Task: estimate the DFT-r2SCAN result for TaNi<sub>2</sub>Ir (Cmcm).
Answer: permittivity at 633 nm (ε1) 8.2 and permittivity at 633 nm (ε2) 34

Task: estimate the DFT-HSE06 result for WTaC2 (P-3m1).
Answer: volume 11 Å³ per atom

Q: What does DFT-r2SCAN give for La<sub>4</sub>RuSn<sub>3</sub> (Pmm2) (remark: metallic, and in good metals electrons carry most of the heat)?
A: The bulk over shear modulus is 2.07, the longitudinal sound speed is 3.66 km/s, the transverse sound speed is 1.98 km/s, the mean sound speed is 2.21 km/s, the Debye temperature is 211 K and the minimum lattice thermal conductivity is 0.44 W/(m K).

Task: estimate the DFT-r2SCAN result for KAuGa (P213).
Answer: volume 28 Å³ per atom

Q: What does DFT-r2SCAN give for Y<sub>2</sub>ZnAl (Fm-3m)?
A: The reflectance (450 nm) is 54 %, the reflectance (550 nm) is 56 %, the reflectance (633 nm) is 54 % and the reflectance (650 nm) is 54 %.

Task: estimate the r2SCAN+U result for Ag2Mn2Fe(PO4)3 (C2).
Answer: largest atomic moment 4.32 μB, magnetisation 0.25 T and lead of parallel spins over the best other order -14 meV per magnetic atom

Q: What does DFT-r2SCAN give for Mg<sub>4</sub>MoPt<sub>15</sub> (P4/mmm)?
A: The volume is 15 Å³ per atom.

Q: What does r2SCAN+rVV10 give for PbSn<sub>2</sub>As<sub>2</sub> (R-3m)?
A: The nearest neighbours (Sn–As) is 2.77 Å and the nearest neighbours (Pb–As) is 3.06 Å.

Task: estimate the vdW-DF3-opt2 result for NaGe<sub>3</sub>P<sub>3</sub> (Pmc2<sub>1</sub>).
Answer: lattice constant a 3.639 Å, lattice constant b 8.326 Å and lattice constant c 10.368 Å
In the lab, it shows a = 3.628, b = 8.407, c = 10.332 Å (93 K, diffraction, on the paper's own axes).

Q: What does HSE06+D3 give for CoGa<sub>2</sub>VTe<sub>6</sub> (P3m1)?
A: The calculated band gap is 0.0 eV.

Task: estimate the DFT-r2SCAN result for the (111) surface of L12 ScPt3 (Pm-3m).
Answer: surface energy 2.0 J/m²

Q: What does DFT-PBEsol give for La2Y3ScS9 (P3m1) (remark: doubtful)?
A: The electron effective mass is 2.49 electron masses.

Task: estimate the G0W0+BSE result for CdPbF6 (R-3) (on the lattice of MgPbF6).
Answer: binding energy of the lowest direct exciton 1.176 eV and refractive index at 589 nm with excitons 1.607

Task: estimate the DFT-r2SCAN result for GdSc<sub>3</sub>(BO<sub>3</sub>)<sub>4</sub> (R32).
Answer: energy above hull 8 meV/atom, cohesive energy 7.02 eV/atom and density 4.03 g/cm³

Q: What does r2SCAN+rVV10 give for Rb<sub>2</sub>Cu<sub>2</sub>SeS (Amm2)?
A: The energy above hull is 2 meV/atom, the cohesive energy is 3.44 eV/atom and the density is 3.71 g/cm³.

Task: estimate the DFT-r2SCAN result for Ga<sub>8</sub>SbAs<sub>7</sub> (F-43m).
Answer: band edge's slope at 300 K (valence edge at a fixed lattice) 0.15 meV/K, band edge's zero point shift (valence edge at a fixed lattice) 20 meV and band edge's shift at 300 K (valence edge at a fixed lattice) 52 meV

Task: estimate the DFT-r2SCAN result for SrGaSbO<sub>5</sub> (C2/c).
Answer: vibrational free energy (50 K) 68 meV/atom, vibrational free energy (100 K) 66 meV/atom, vibrational free energy (200 K) 57 meV/atom, vibrational free energy (298 K) 40 meV/atom, vibrational free energy (600 K) -47 meV/atom and vibrational free energy (1000 K) -218 meV/atom

Task: estimate the r2SCAN+rVV10 result for ZrTi2Ag (P4/mmm).
Answer: volume 18 Å³ per atom

Task: estimate the DFT-HSE06 result for Ba<sub>2</sub>EuRuO<sub>6</sub> (C2/m).
Answer: calculated band gap 2.2 eV

Task: estimate the HSE06 with spin–orbit coupling result for hole-type charge carriers in Sc<sub>2</sub>Te<sub>3</sub> (C2/m).
Answer: Seebeck coefficient at 900 K (doping 1e+18 per cm³) 9 μV/K, Seebeck coefficient at 900 K (doping 1e+19 per cm³) 86 μV/K and Seebeck coefficient at 900 K (doping 1e+20 per cm³) 138 μV/K

Q: What does r2SCAN+rVV10 shifted to the HSE06 gap give for Cs<sub>3</sub>MgBr<sub>5</sub> (I4/mcm)?
A: The refractive index at long wavelengths is 1.69, the electronic permittivity is 2.86, the refractive index at 589 nm is 1.72, the birefringence at long wavelengths is 0.002, the birefringence at 589 nm is 0.003 and the Abbe number is 38.

Q: What does r2SCAN+rVV10 shifted to the HSE06 gap give for Ag(C6H4N2)2(NO3) (C2)?
A: The onset of direct absorption at 1 per μm is 3.79 eV, the calculated onset above band gap is 0.67 eV, the onset of direct absorption at 10 per μm is 5.15 eV, the direct absorption at 589 nm is 0.00 per μm and the efficiency of an ideal solar cell 0.5 μm thick by direct absorption is 1.2 %.

Task: estimate the DFT-HSE06 result for tetragonal SrHfO<sub>3</sub> ((100) biaxial strain, ε = +3%).
Answer: calculated smallest direct gap 5.337 eV
In experiments on SrHfO3 (Pnma), the band gap is 6.1 eV (film, spectroscopic ellipsometry).

Q: What does SevenNet-l3i5 (machine-learned potential) give for CoPtF<sub>6</sub> (R-3) ((10-10) biaxial strain, ε = +0.8%)?
A: The volume is 13 Å³ per atom.
When unstrained CoPtF6 (R-3) is measured, the volume is 12.46 Å³/atom (diffraction).